Simulation summary

Be2ZnSe3 in Cc by rSCAN -> calculated smallest direct gap 3.381 eV
Cs2MgH4 in I4/mmm by r²SCAN -> calculated smallest direct gap 3.752 eV
Ge3Sn2SiN8 in Pm by GGA-PBEsol -> calculated smallest direct gap 1.403 eV
PbSe in Cmcm, on the lattice of PbS by vdW-DF-C09 -> calculated smallest direct gap 0.674 eV; vs experimental value: unstrained PbSe (rocksalt, Fm-3m): smallest direct gap = 0.29 eV (300 K)
ordered ZnSe0.5Te0.5 in P3m1, at 0.5 GPa by WC -> calculated smallest direct gap 0.406 eV; vs experimental value: ZnSe0.5Te0.5 (alloy, F-43m) at ambient pressure: band gap = 2.3 eV
ThRhSb in F-43m, (110) surface, 4.7 Å film by HSEsol -> calculated smallest direct gap 1.110 eV
Li2PbGeS3Se in Cm, (010)-oriented surface, 9.2 Å film by HSE -> calculated smallest direct gap 3.028 eV
ZnO in I4cm, -4.5% biaxial strain in the (110) plane by optB88-vdW -> calculated smallest direct gap 1.192 eV; vs experimental value: unstrained ZnO (P63mc): band gap = 3.37 eV (powder, 10 K, photoluminescence)